Calculated properties

Q: What does r2SCAN+rVV10 shifted to the HSE06 gap give for rhombohedral Np$_{3}$PaRb$_{3}$S$_{8}$ (#166)?
A: The refractive index at 589 nm (E ⊥ c) is 3.02 and the index of refraction along c at a wavelength of 589 nm is 2.11.

Q: What does DFT (r2SCAN) give for cubic Sc$_{3}$YO$_{6}$ (#206)?
A: The mean atomic volume is 13 A^3/atom.

Q: What does DFT (r2SCAN) give for orthorhombic CuMgSi (#44)?
A: The mean Mg Bader volume is 5.8 Å3, the mean Cu Bader volume is 18.0 Å3 and the mean Si Bader volume is 21.5 Å3.

Q: What does r2SCAN+U give for rhombohedral CoCmO$_{3}$ (#167)?
A: The shortest Co–O bond length is 1.93 Å and the closest curium–oxygen separation is 2.32 Å.

Q: What does DFT (r2SCAN) give for cubic Ni$_{21}$Mg$_{2}$P$_{6}$ (#225)?
A: The Ni-3d N(E$_{F}$) per eV per Ni atom is 0.48 and the P-3p N(E$_{F}$) per eV per P atom is 0.16.

Q: What does MS-PBEl give for tetragonal In$_{2}$Rh$_{3}$Nb (#123)?
A: The formation enthalpy is -0.4 eV per atom.

Task: estimate the DFT (r2SCAN) result for rhombohedral PuThO$_{4}$ (#166).
Answer: shortest Pu–O bond length 2.36 Å and shortest Th–O bond length 2.39 Å

Q: What does DFT (r2SCAN) give for the (001) surface of ZrMnAl (Cmcm)?
A: The E$_{surf}$ is 1.8 J m⁻².

Task: estimate the DFT (r2SCAN) result for KAl9O14 (P21/c).
Answer: calculated band-gap energy 5.0 eV

Q: What does hybrid DFT (HSE06) give for ZrSi$_{2}$(010)/Si(001) contact with Ge dopant atoms on interfacial Si sites (1.69×10¹⁴ cm⁻²) (remark: an idealized interface; the same calculation in r2SCAN failed its lab check)?
A: The Φ$_{Bn}$ is 0.37 eV and the p-type Schottky barrier height is 0.78 eV.

Q: What does PET-MAD give for a monoclinic SnIn$_{2}$Rh$_{2}$(0 0 1) slab (#11)?
A: The adsorption energy of intact CH$_{4}$ from a machine-learned potential, with geometries optimized by the same potential is -0.11 eV.

Task: estimate the DFT (r2SCAN) result for trigonal Mo$_{4}$NbTa (#164).
Answer: mean atomic volume 16 A^3/atom

Task: estimate the DFT (r2SCAN) result for hexagonal SnTa$_{4}$GeC$_{2}$ (#187).
Answer: electronic density of states N(E$_{F}$) with SO coupling 0.28 per eV per atom

In the lab, TlHg (Pm-3m) shows a = 3.715 Å (diffraction).
Q: What does DFT (PBEsol) give for cubic TlHg (#221)?
A: The crystal density is 12.74 g cm⁻³, the average nearest-neighbor distance ⟨d$_{NN}$⟩ is 3.248 Å, the unit cell dimension a is 3.751 Å and the average of the 8 shortest interatomic distances from the Hg site is 3.248 Å.

Task: estimate the r2SCAN shifted to the HSE06 gap with spin–orbit coupling result for cubic TiBa$_{2}$PoO$_{6}$ (#225).
Answer: zero-frequency electronic refractive index 2.38, optical dielectric constant 5.68, real part of the complex refractive index at 589 nm 2.54, reciprocal dispersive power 9.7, threshold energy for direct absorption of 1 per micrometer 2.80 eV and calculated absorption onset energy minus bandgap 0.00 eV

Task: estimate the r2SCAN with the coupling to phonons result for hexagonal MoScC$_{2}$ (#194) (spin-orbit: if heavy).
Answer: Sommerfeld coefficient γ (r2SCAN, SOC-corrected where applicable) 26.98 mJ/(mol K²)

Q: What does DFT (r2SCAN) give for Cr$_{4}$InAgS$_{8}$ thiospinel?
A: The on-site magnetic moment m_Cr is 2.78 μB.

Q: What does DFT (r2SCAN) give for cubic GaInLa$_{2}$ (#225)?
A: The bare Drude plasma energy is 3.44 eV, the lowest-energy plasmon is 11.95 eV, the −ε$_{1}$/ε$_{2}$ at 633 nm is 0.08, the total solar absorptance of an opaque surface is 38 %, the visible light transmittance of a 10 nm film is 19 % and the absorptive part ε$_{2}$ of the interband dielectric function averaged from 800 to 2500 nm is 39.

Q: What does hybrid DFT (HSE06) give for monoclinic MnCa$_{5}$Cl$_{12}$ (#12)?
A: The calculated band-gap energy is 5.7 eV.

Task: estimate the r2SCAN+rVV10 result for monoclinic AlSr$_{2}$GeAs (#11).
Answer: electron effective mass m* 0.48 m_e

Task: estimate the DFT (PBEsol) result for cubic PdGeTe (#216).
Answer: unit cell dimension a 6.359 Å, crystal density 7.922 g cm⁻³ and average nearest-neighbor distance ⟨d$_{NN}$⟩ 2.753 Å

Task: estimate the r2SCAN+U result for tetragonal CeOCl (#129).
Answer: bulk modulus 77 GPa

Q: What does r2SCAN with independent particles and G0W0's gap, where absorption reaches 1 per μm give for Sr2TmTaO6 (Imm2) (gap: G0W0, wavelength: 193, thickness: 500) (remark: 0.37 eV above the gap)?
A: The photon energy at which the absorption coefficient reaches 1 μm⁻¹ is 6.18 eV.

Q: What does DFT (r2SCAN) give for trigonal GaCu$_{2}$Y$_{3}$ (#164) (remark: metallic, and in good metals electrons carry most of the heat)?
A: The bulk/shear modulus ratio is 2.04, the longitudinal sound velocity is 4.52 km/s, the shear sound velocity is 2.46 km/s, the Debye velocity is 2.74 km/s, the Debye temperature (Θ$_{D}$) is 293 K and the κ$_{L}$,min is 0.68 W/m-K.